Table 3. First electron affinity of some elements
Element	EA (eV)
hydrogen	0.75
helium	unbound
lithium	0.62
beryllium	unbound